manganese palladium arsenide Mn₂Pd₈As in P4/mmm, #123 | r2SCAN meta-GGA | bulk modulus K: 159 GPa
vanadium indium carbide V₂InC in P6₃/mmc, #194 | r2SCAN meta-GGA | bulk modulus K: 166 GPa
Ba2Pd6InGe in C2/m | r2SCAN meta-GGA | bulk modulus K: 72 GPa
ruthenium tantalum oxide RuTaO₄ in I4₁md, #109 | r2SCAN meta-GGA | bulk modulus K: 253 GPa
Ti₄CN₂ in I4̄m2, #119 | PET-MAD-S 1.6 (machine-learned potential) | bulk modulus K: 204 GPa
KTaF₆ (potassium hexafluorotantalate(V)) in Fm3̄m, #225 | HSE06 hybrid DFT | bulk modulus K: 16 GPa
lanthanum manganese palladium germanide La₂MnPd₄Ge₃ in P4̄m2, #115 | r2SCAN meta-GGA | bulk modulus K: 112 GPa
Bi₂O₃ (bismuth trioxide) in C2/c, #15 | r2SCAN+rVV10 | bulk modulus K: 38 GPa; vs measured: Bi2O3 (alpha, monoclinic, P21/c): bulk modulus = 85.4 GPa (powder, 300 K, high-pressure synchrotron XRD)
C₃GeSi₆ in R3m, #160 | GFN1-xTB (tight binding) | bulk modulus K: 118 GPa
VWMo intermetallic in I4mm, #107 | r2SCAN meta-GGA | bulk modulus K: 265 GPa
cesium gold oxide Cs₇Au₅O₂ in Immm, #71 | r2SCAN meta-GGA | bulk modulus K: 16 GPa
epsilon-niobium mononitride | r2SCAN meta-GGA | bulk modulus K: 279 GPa; vs measured: NbN (hexagonal epsilon-NbN, P63/mmc): bulk modulus = 360 GPa (powder, synchrotron XRD in diamond-anvil cell)
Bi2FeGaO6 in R3 | r2SCAN+U | bulk modulus K: 112 GPa
Ba₃Cu₂O₄Cl₂ in Pmma, #51 | r2SCAN meta-GGA | bulk modulus K: 60 GPa
LaPdSiN in P4/nmm | r2SCAN meta-GGA | bulk modulus K: 140 GPa
magnesium iron carbide MgFe₃C in R3̄m, #166 | r2SCAN meta-GGA | bulk modulus K: 139 GPa